formula	space group	system	observed	functional	result
hcp Mg	-	-	-	PBEsol	density of states within about 0.2 eV of the Fermi level 0.428 states/eV per atom; Drude plasma energy (mean over directions) 7.734 eV; Drude plasma energy (in the basal plane) 7.564 eV; Drude plasma energy (along c) 8.064 eV; resistivity times mean free path, ρλ (mean over directions) 9.491 10⁻¹⁶ Ω m²; resistivity times mean free path, ρλ (in the basal plane) 9.757 10⁻¹⁶ Ω m²
RuNbN2	P-3m1	-	-	AM05	density of states within about 0.2 eV of the Fermi level 0.596 states/eV per atom
SrIr2	Fd-3m	-	-	r2SCAN	density of states within about 0.2 eV of the Fermi level 0.960 states/eV per atom
IrAg	P-6m2	-	-	PBE	density of states within about 0.2 eV of the Fermi level 1.142 states/eV per atom; mean Fermi velocity 3.271 10⁵ m/s
TiRh2In	Fm-3m	-	-	rev-vdW-DF2	density of states within about 0.2 eV of the Fermi level 0.916 states/eV per atom; mean Fermi velocity 2.488 10⁵ m/s
NbTiMo2	Cmmm	on the lattice of NbWMo2	-	r2SCAN	density of states within about 0.2 eV of the Fermi level 1.042 states/eV per atom; mean Fermi velocity 3.945 10⁵ m/s; Drude plasma energy (mean over directions) 6.529 eV; resistivity times mean free path, ρλ (mean over directions) 6.810 10⁻¹⁶ Ω m²
Li	Im-3m	at 2 GPa	-	r2SCAN	density of states within about 0.2 eV of the Fermi level 0.424 states/eV per atom; mean Fermi velocity 9.237 10⁵ m/s
Mo2AsB	P-6m2	-	-	PBEsol	density of states within about 0.2 eV of the Fermi level 0.378 states/eV per atom; mean Fermi velocity 4.347 10⁵ m/s; shear modulus (Hill average) 138.4 GPa; Young's modulus (Hill average) 348.3 GPa; elastic constant C11 349.9 GPa; elastic constant C12 144.1 GPa
YCu	Pm-3m	-	-	LDA	density of states within about 0.2 eV of the Fermi level 0.575 states/eV per atom; mean Fermi velocity 5.910 10⁵ m/s
Ag	Fm-3m	-	shear modulus 30.3 GPa (fcc), Young's modulus 79 GPa (fcc), C11 119 GPa (single crystal), C12 89.4 GPa (single crystal)	PBEsol	density of states within about 0.2 eV of the Fermi level 0.263 states/eV per atom; mean Fermi velocity 14.21 10⁵ m/s; shear modulus (Hill average) 34.89 GPa; Young's modulus (Hill average) 95.31 GPa; elastic constant C11 143.2 GPa; elastic constant C12 106.2 GPa
Hf2Au	I4/mmm	-	-	RPBE	density of states within about 0.2 eV of the Fermi level 0.357 states/eV per atom; mean Fermi velocity 4.873 10⁵ m/s
ordered W0.25Mo0.75	R-3m	(0001) surface, 5.5 Å film	-	LDA	density of states within about 0.2 eV of the Fermi level 1.129 states/eV per atom
NbWSi4	Cmmm	-	-	PBEsol	density of states within about 0.2 eV of the Fermi level 0.256 states/eV per atom; shear modulus (Hill average) 167.2 GPa; Young's modulus (Hill average) 395.4 GPa; Drude plasma energy (mean over directions) 4.216 eV; resistivity times mean free path, ρλ (mean over directions) 17.25 10⁻¹⁶ Ω m²; Poisson's ratio (Hill average) 0.182
Cu3Au-type ZrIr3	-	+3% biaxial strain in the (001) plane	-	PBEsol	density of states within about 0.2 eV of the Fermi level 0.687 states/eV per atom; mean Fermi velocity 5.238 10⁵ m/s; Drude plasma energy (mean over directions) 6.164 eV; Drude plasma energy (in the basal plane) 6.050 eV; Drude plasma energy (along c) 6.388 eV; resistivity times mean free path, ρλ (mean over directions) 7.839 10⁻¹⁶ Ω m²
NbCo2Cu	P4/mmm	on the lattice of NbCo2Al	-	PW91	density of states within about 0.2 eV of the Fermi level 1.364 states/eV per atom; mean Fermi velocity 2.765 10⁵ m/s
NbZrN2	P4/nmm	on the lattice of HfZrN2	-	r2SCAN+rVV10	density of states within about 0.2 eV of the Fermi level 0.370 states/eV per atom
YRu2P2	I4/mmm	-	-	PBEsol	density of states within about 0.2 eV of the Fermi level 0.374 states/eV per atom
RhSe2	P42/mnm	-	-	vdW-DF-cx	density of states within about 0.2 eV of the Fermi level 1.172 states/eV per atom
L21 ScPd2Al	-	-	-	LDA	density of states within about 0.2 eV of the Fermi level 0.468 states/eV per atom; mean Fermi velocity 6.326 10⁵ m/s
face-centered tetragonal In	-	at 2 GPa	-	PW91	density of states within about 0.2 eV of the Fermi level 0.383 states/eV per atom; mean Fermi velocity 16.58 10⁵ m/s
LiPd	P-6m2	-	-	r2SCAN	density of states within about 0.2 eV of the Fermi level 0.287 states/eV per atom; mean Fermi velocity 8.026 10⁵ m/s
TaWAl6	Cmmm	-	-	r2SCAN	density of states within about 0.2 eV of the Fermi level 0.321 states/eV per atom; shear modulus (Hill average) 104.9 GPa; Young's modulus (Hill average) 255.5 GPa; Poisson's ratio (Hill average) 0.218; longitudinal speed of sound in a polycrystal 6.366 km/s; transverse speed of sound in a polycrystal 3.825 km/s
NiFe	P4mm	-	NiFe (alloy, Fm-3m): ordered moment 2.6 μB (for Fe, neutron diffuse scattering)	RPBE	density of states within about 0.2 eV of the Fermi level 0.748 states/eV per atom; spin polarisation near the Fermi level -55.87 %; largest spin moment on one atom 2.728 μB
LiCu2Al	Fm-3m	-	-	r2SCAN	density of states within about 0.2 eV of the Fermi level 0.263 states/eV per atom; mean Fermi velocity 11.55 10⁵ m/s